When SrMn$_{2}$N$_{2}$ in I4/mmm is calculated with r2SCAN, the enthalpy of formation is -0.64 eV/atom.
When sulvanite Cu$_{3}$VS$_{4}$ in P$\bar{4}$3m is calculated with r2SCAN, of the electrons alone, at long wavelengths, the refractive index (RI) is 2.613 and the optical anisotropy Δn is 0.000.
We ran r2SCAN+rVV10 on MgSnO$_{2}$(OH)$_{2}$ in P1 and found that its V/N is 9.9 A^3/atom.
When MgLa2O4 in I4/mmm is calculated with PBEsol, the m$_{h}$* (harmonic average over directions) is 1.749 m0.
We ran r2SCAN+rVV10 on CaY2Se4 in P2/m and found that its net magnetization is 0.00 μB/atom.
When Y$_{4}$GaGe$_{2}$ in I$\bar{4}$2d is calculated with r2SCAN, the majority-minus-minority spin polarisation of the current is 7 %, the minimum plasma frequency over all directions is 1.79 eV, the largest principal value of the plasma frequency tensor is 2.02 eV, the product of bulk resistivity and electron mean free path is 33.7 10⁻¹⁶ Ω m², the ρ × λ (best axis) is 31.9 10⁻¹⁶ Ω m² and the ρ × λ (worst-case axis) is 38.1 10⁻¹⁶ Ω m².
When Fe2Si in P63/mmc (at 3 GPa) is calculated with PBEsol, the relative volume change is -1.338 %.
When a freestanding sheet of Sb$_{2}$SeTe$_{2}$ in R3m (number of layers: 3) is calculated with MACE-MPA-0+D3(BJ) (machine-learned potential), the energy of cleavage is 0.51 J/m2.
When CaCd$_{2}$As$_{2}$ in P$\bar{3}$m1 is calculated with PET-OMAD-S (machine-learned potential), the compression modulus is 54 GPa.
When Hf$_{4}$C$_{2}$NCl$_{2}$ in P$\bar{3}$m1 is calculated with r2SCAN+rVV10, the enthalpy of formation is -1.65 eV/atom.
When MgZn$_{2}$O$_{3}$ in P3m1 (+1% [0001] uniaxial strain) is calculated with PBE+D3 (remark: doubtful: the cell isn't fully relaxed), the V/N is 12.4 A^3/atom.
When K$_{2}$SbAs$_{2}$ in C2/m is calculated with PBE, the mass density is 3.13 g/cm³, the energy relative to competing phases is 84 meV/atom and the E$_{coh}$ per atom is 2.39 eV/atom.
We ran r2SCAN+rVV10 on β-mercury(II) iodate and found that its energy relative to competing phases is 31 meV/atom.
We ran r2SCAN on ScW$_{3}$OsB$_{5}$ in Cmcm (NSP calculation) and found that its modulus of rigidity (G) is 183 GPa and its elastic modulus is 460 GPa.
When ScAu$_{2}$In in Fm$\bar{3}$m is calculated with r2SCAN, the net magnetization is 0.00 μB/atom.
We ran r2SCAN+D4 on scandium oxyhydroxide in Cmc2$_{1}$ and found that its mass density is 3.08 g/cm³ and its energy relative to competing phases is 13 meV/atom. Experiment gives ScO(OH) (orthorhombic, Cmcm) a density of 3020 kg/m³.
We ran r2SCAN on Ba$_{2}$Ni$_{2}$Br in P$\bar{6}$m2 and found that its enthalpy of formation is -0.77 eV/atom.
We ran r2SCAN+D4 on Ti(SCN)$_{2}$Cl$_{2}$ in P2$_{1}$/c and found that its enthalpy of formation is -0.59 eV/atom.
We ran WC on zirconium diselenide in Fm$\bar{3}$m (remark: doubtful) and found that its density of states within about 0.2 eV of the Fermi energy is 0.489 states/eV per atom.
We ran r2SCAN on HfIn in P4/mmm (NSP calculation) and found that its enthalpy of formation is -0.26 eV/atom.
We ran r2SCAN+rVV10 on SrSb2SeF in P21/m and found that its mass density is 5.84 g/cm³, its energy relative to competing phases is 125 meV/atom, its E$_{coh}$ per atom is 3.89 eV/atom and its electronic DOS g(E$_{F}$) is 0.36 per eV per atom.
When cubic boron arsenide (biaxially strained by -1.2% in the (111) plane) is calculated with PET-OMAD-S (machine-learned potential), the V/N is 13.4 A^3/atom. Experimentally, unstrained BAs (F-43m) has a volume of 13.63 Å³/atom (diffraction).
We ran r2SCAN+U on Mn$_{2}$CrTiO$_{6}$ in P1 and found that its net magnetization is 0.20 μB/atom.
We ran PBEsol+DMFT at 600 K with a fixed double counting on KNi$_{2}$S$_{2}$ in I4/mmm (double counting: fixed, kelvin: 600) and found that its DMFT magnetic-ion character of the band-edge states (lesser of the two edge values, 0 if there is no gap or a broad band defines it) is 0.0 %.
When PaPdBi in F$\bar{4}$3m is calculated with r2SCAN+rVV10, the net magnetization is 0.00 μB/atom.
We ran r2SCAN on the (110) facet of Pt$_{2}$ZrIn in Fm$\bar{3}$m and found that its surface energy is 1.28 J/m2.
When GaSe doped with cadmium (10^17.3 cm⁻³) and tellurium (10^19.5 cm⁻³) at a growth temperature of 750 °C and an anion share of 1 is calculated with HSE06 defect energies in mass-action equilibrium, the log10 of the hole concentration in cm⁻³ is 15.97 and the decimal logarithm of the compensation charge density in cm⁻³ is 14.39.
When Li$_{4}$Ir$_{3}$SnC in P3 is calculated with r2SCAN, the mass density is 9.64 g/cm³, the E$_{coh}$ per atom is 4.47 eV/atom and the electronic DOS g(E$_{F}$) is 0.34 per eV per atom.
We ran PBEsol on Ru$_{2}$Si in P$\bar{6}$2m (remark: without LO-TO splitting) and found that its top zone-centre optical mode is 472 cm⁻¹.
When the (110) facet of GaAlTeSe in Fmmm is calculated with r2SCAN+D4, the surface energy is 0.25 J/m2.
We ran r2SCAN on Mg$_{3}$ZnO$_{4}$ in Pm$\bar{3}$m (remark: doubtful) and found that its m$_{h}$* (harmonic average over directions) is 0.943 m0.
We ran PET-OMAD-S (machine-learned potential) on K2HgO2 in I4/mmm and found that its modulus of rigidity (Hill average) is 14.72 GPa, its VRH-averaged elastic modulus E is 38.09 GPa, its elastic stiffness constant C$_{11}$ is 40.16 GPa, its elastic stiffness constant C$_{12}$ is 19.15 GPa, its elastic stiffness constant C$_{13}$ is 20.31 GPa and its elastic stiffness constant C$_{33}$ is 97.21 GPa.